Fe₄CoIr intermetallic (C2/m) by r²SCAN -> total magnetic moment per atom 2.39 Bohr magnetons per atom
ScGaN₂ (scandium gallium nitride) (Pnma) by r²SCAN -> total magnetic moment per atom 0.00 Bohr magnetons per atom
Yb₂Ti₂O₇ (ytterbium titanium oxide) (Fd-3m) by r²SCAN -> total magnetic moment per atom 0.18 Bohr magnetons per atom
Cu4PtO5 (P42/m) by r2SCAN+U+rVV10 -> total magnetic moment per atom 0.00 Bohr magnetons per atom
Eu₂MnSi₂O₇ (P-42₁m) by r2SCAN+U -> total magnetic moment per atom 0.75 Bohr magnetons per atom [experimental value: saturation moment per atom = 0.75 μB (powder, M(H) up to 9 T at 1.8 K)]
KCaNpCl6 (P-31c) by r2SCAN+U -> total magnetic moment per atom 0.44 Bohr magnetons per atom
Cu₅InO₄ (copper indium oxide) (I222) by r²SCAN -> total magnetic moment per atom 0.00 Bohr magnetons per atom
Fe3Co5 (Imm2) by r²SCAN -> total magnetic moment per atom 2.26 Bohr magnetons per atom
Rh₄Pt₅ intermetallic, (110) surface slab, ~12 Å thick ({100} of the parent cubic lattice), outermost Pt replaced by Ni by LDA -> total magnetic moment per atom 0.29 Bohr magnetons per atom
Fe₆CoIr intermetallic (P4/mmm) by r²SCAN -> total magnetic moment per atom 2.40 Bohr magnetons per atom
Ca₂CrSbO₆ (C2/m), 120-degree spiral spin configuration by optB86b-vdW+U -> total magnetic moment per atom 0.00 Bohr magnetons per atom [experimental value: Ca2CrSbO6 (P21/c): saturation moment per atom = 0.235 μB (polycrystal, 2 K, magnetization)]
KGdGeSe₄ (P2₁) by r2SCAN+rVV10 -> total magnetic moment per atom 0.00 Bohr magnetons per atom